Simulation summary

zinc metavanadate (ZnV2O6) (Cmce, no. 64) / r²SCAN / atomic volume 12.8 Å^3/atom; vs experiment: ZnV2O6 (C2): volume = 11.07 Å³/atom (diffraction)
Cd2Cs2SSe2 (C2/m, no. 12) / optB88-vdW / atomic volume 33.7 Å^3/atom
CuLaS3Sn (P21/m, no. 11) / r²SCAN / atomic volume 24.8 Å^3/atom
NS3Ti3 (P21/m, no. 11) / r²SCAN / atomic volume 15.1 Å^3/atom
AlB2-type ZrB2 (P6/mmm) / LDA / atomic volume 9.9 Å^3/atom; vs experiment: volume = 10.18 Å³/atom (diffraction)
Cd3MgS2Te2 (Pm, no. 6) / HSE06 / atomic volume 29.6 Å^3/atom
inverse perovskite InNSc3, at 3 GPa / LDA / atomic volume 16.4 Å^3/atom; vs experiment: InNSc3 (Pm-3m) at ambient pressure: volume = 17.60 Å³/atom (diffraction)
Ni3Pd (I4/mmm, no. 139) / r²SCAN / atomic volume 11.7 Å^3/atom
fcc scandium dihydride / r²SCAN / atomic volume 9.0 Å^3/atom; vs experiment: volume = 9.12 Å³/atom (diffraction)
CoIrMnSn (F-43m, no. 216) / TPSS / atomic volume 14.5 Å^3/atom
Cu7Pt5 (Cm, no. 8), +1.5% biaxial strain in the (001) plane / r²SCAN / atomic volume 13.3 Å^3/atom
CaCl2I2Rb2 (I4/mmm, no. 139) / rSCAN / atomic volume 38.3 Å^3/atom
BiCaEu2Na3Sb2 (Amm2, no. 38) / r²SCAN+rVV10 / atomic volume 30.0 Å^3/atom
DySe6Tl3Y2 (C2/m, no. 12) / r²SCAN+rVV10 / atomic volume 28.5 Å^3/atom
brucite-type CoH2O2 / r²SCAN+rVV10 / atomic volume 7.6 Å^3/atom
PbHfO3 (R3m) / LDA / atomic volume 13.6 Å^3/atom; vs experiment: PbHfO3 (Pbam): volume = 13.97 Å³/atom (diffraction)